{"compound": "monoclinic Na₂HfF₆", "space_group": "P2₁/c", "method": "r²SCAN", "remark": "without LO-TO splitting", "highest phonon wavenumber at q = 0 (without LO–TO splitting) [cm⁻¹]": 578}
{"compound": "B1 NaF", "system": "+1% uniaxial strain along [111]", "lab value": "unstrained NaF (Fm-3m): highest zone-centre phonon = 250.5 cm⁻¹", "method": "PBEsol", "remark": "without LO-TO splitting", "highest phonon wavenumber at q = 0 (without LO–TO splitting) [cm⁻¹]": 241}
{"compound": "NbTa2VC4", "space_group": "P4/mmm", "method": "PBEsol", "remark": "without LO-TO splitting", "highest phonon wavenumber at q = 0 (without LO–TO splitting) [cm⁻¹]": 657}
{"compound": "monoclinic WMoO₆", "space_group": "Pm", "method": "r²SCAN+D4", "remark": "without LO-TO splitting", "highest phonon wavenumber at q = 0 (without LO–TO splitting) [cm⁻¹]": 1059}
{"compound": "Ca2Pd2Mg", "space_group": "Immm", "method": "PBEsol", "remark": "without LO-TO splitting", "highest phonon wavenumber at q = 0 (without LO–TO splitting) [cm⁻¹]": 290}
{"compound": "TiWAlC", "space_group": "P-6m2", "method": "PET-OMAD-S (machine-learned potential)", "remark": "without LO-TO splitting", "highest phonon wavenumber at q = 0 (without LO–TO splitting) [cm⁻¹]": 693}
{"compound": "trigonal GaAlBP₃", "space_group": "P3m1", "method": "PET-OMAD-S (machine-learned potential)", "remark": "without LO-TO splitting", "highest phonon wavenumber at q = 0 (without LO–TO splitting) [cm⁻¹]": 702}
{"compound": "Y2ScInN4", "space_group": "R-3m", "method": "PET-MAD-S 1.6 (machine-learned potential)", "remark": "without LO-TO splitting", "highest phonon wavenumber at q = 0 (without LO–TO splitting) [cm⁻¹]": 602}
{"compound": "orthorhombic KAuTe", "space_group": "Pmma", "method": "r²SCAN+rVV10", "remark": "without LO-TO splitting", "highest phonon wavenumber at q = 0 (without LO–TO splitting) [cm⁻¹]": 194}
{"compound": "monoclinic CuC₄N₃", "space_group": "Cc", "method": "r²SCAN", "remark": "without LO-TO splitting", "highest phonon wavenumber at q = 0 (without LO–TO splitting) [cm⁻¹]": 2304}
{"compound": "rhombohedral BiSbTe₃", "space_group": "R3m", "lab value": "BiSbTe3 (alloy, R-3m): highest zone-centre phonon = 155.5 cm⁻¹ (Raman)", "method": "r²SCAN+rVV10", "remark": "without LO-TO splitting", "highest phonon wavenumber at q = 0 (without LO–TO splitting) [cm⁻¹]": 164}
{"compound": "hexagonal Ta₂TiCN₂", "space_group": "P-6m2", "method": "PET-MAD-S 1.6 (machine-learned potential)", "remark": "without LO-TO splitting", "highest phonon wavenumber at q = 0 (without LO–TO splitting) [cm⁻¹]": 616}
{"compound": "monoclinic NaBi(CO₃)₂", "space_group": "C2/c", "method": "HSE06", "remark": "without LO-TO splitting", "highest phonon wavenumber at q = 0 (without LO–TO splitting) [cm⁻¹]": 1538}
{"compound": "delafossite CuLaO₂", "lab value": "highest zone-centre phonon = 652 cm⁻¹ (3-layer polytype, powder, Raman)", "method": "PBEsol", "remark": "without LO-TO splitting", "highest phonon wavenumber at q = 0 (without LO–TO splitting) [cm⁻¹]": 648}
{"compound": "hexagonal LiPO₃", "space_group": "P6₄", "method": "r²SCAN+rVV10", "remark": "without LO-TO splitting", "highest phonon wavenumber at q = 0 (without LO–TO splitting) [cm⁻¹]": 1312}
{"compound": "LuIn3", "space_group": "Pm-3m", "method": "PBEsol", "remark": "without LO-TO splitting", "highest phonon wavenumber at q = 0 (without LO–TO splitting) [cm⁻¹]": 143}